Computed values

Ir4Bi4Se3S [R3, rhombohedral] by PET-OMAD-S (machine-learned potential) (remark: without LO-TO splitting) => top zone-centre optical mode 309 cm⁻¹
Ba2InO3Br [P4/nmm, tetragonal], +2% biaxial strain in the (001) plane, other dimensions held by r2SCAN meta-GGA (remark: without LO-TO splitting) => top zone-centre optical mode 581 cm⁻¹
BaPdF6 [Fm-3m, cubic] by HSE12s (remark: without LO-TO splitting) => top zone-centre optical mode 642 cm⁻¹
Be2CuAlTe4 [I-42m] by r2SCAN meta-GGA (remark: without LO-TO splitting) => top zone-centre optical mode 466 cm⁻¹
Ti6Cd2Cu [Fmmm] by PET-MAD-S 1.6 (machine-learned potential) (remark: without LO-TO splitting) => top zone-centre optical mode 272 cm⁻¹
β-MoB, +1.6% biaxial strain in the (001) plane by HSE06 hybrid DFT (remark: without LO-TO splitting) => top zone-centre optical mode 714 cm⁻¹
ZrTiN [Pmmn, orthorhombic] by r2SCAN meta-GGA (remark: without LO-TO splitting) => top zone-centre optical mode 626 cm⁻¹
PtN2S2 [C2/m, monoclinic] by r2SCAN+rVV10 (remark: without LO-TO splitting) => top zone-centre optical mode 2400 cm⁻¹
VSe [P63/mmc, hexagonal], -2.4% biaxial strain in the (0001) plane, other dimensions held by r2SCAN meta-GGA (remark: not the ground state; without LO-TO splitting) => top zone-centre optical mode 262 cm⁻¹
HgZn7S7Se [P3m1, trigonal] by PET-OMAD-S (machine-learned potential) (remark: without LO-TO splitting) => top zone-centre optical mode 337 cm⁻¹
NbCd2Ag [P4/mmm, tetragonal] by HSE06 hybrid DFT (remark: without LO-TO splitting) => top zone-centre optical mode 180 cm⁻¹
Ti4InSiC2 [P-6m2] by PET-OMat-S (machine-learned potential) (remark: without LO-TO splitting) => top zone-centre optical mode 626 cm⁻¹
SrTi(PO4)2 [C2/m, monoclinic] by r2SCAN meta-GGA (remark: without LO-TO splitting) => top zone-centre optical mode 1196 cm⁻¹
RuPdGa2 [P4/mmm, tetragonal] by DFT (PBEsol) (remark: without LO-TO splitting) => top zone-centre optical mode 241 cm⁻¹
Sn3Ge8Si [P3m1, trigonal], +6.75% shear strain between [11-20] and [0001] by r2SCAN meta-GGA (remark: without LO-TO splitting) => top zone-centre optical mode 368 cm⁻¹
L12 ZrPt3 [Pm-3m, cubic] by HSE06 hybrid DFT (remark: without LO-TO splitting) => top zone-centre optical mode 172 cm⁻¹
Ag2NiGaF7 weberite by r2SCAN+U (remark: has imaginary modes; without LO-TO splitting) => top zone-centre optical mode 589 cm⁻¹
ZrNbSi [P-62m, hexagonal] by DFT (PBEsol) (remark: without LO-TO splitting) => top zone-centre optical mode 425 cm⁻¹
MgAg2SiSe4 [I-42m, tetragonal], -1.5% uniaxial strain along [001] by DFT (PBEsol) (remark: without LO-TO splitting) => top zone-centre optical mode 400 cm⁻¹
AgIn3As2S2 [P-4m2, tetragonal] by r2SCAN+rVV10 (remark: without LO-TO splitting) => top zone-centre optical mode 292 cm⁻¹
Mg2ZnSe2S [Cmc21] by r2SCAN meta-GGA (remark: without LO-TO splitting) => top zone-centre optical mode 336 cm⁻¹
BNH2 [P43212, tetragonal] by r2SCAN+D3(BJ) (remark: without LO-TO splitting) => top zone-centre optical mode 3601 cm⁻¹; vs measured: highest zone-centre phonon 3442 cm⁻¹ (105 K, ATR infrared spectroscopy)
Cs2Al2As2S [C2/m] by HSE06 hybrid DFT (remark: without LO-TO splitting) => top zone-centre optical mode 401 cm⁻¹
YHOSe [P21/m, monoclinic], -4.5% biaxial strain in the (001) plane, other dimensions held by MACE-MPA-0+D3(BJ) (machine-learned potential) (remark: without LO-TO splitting) => top zone-centre optical mode 3332 cm⁻¹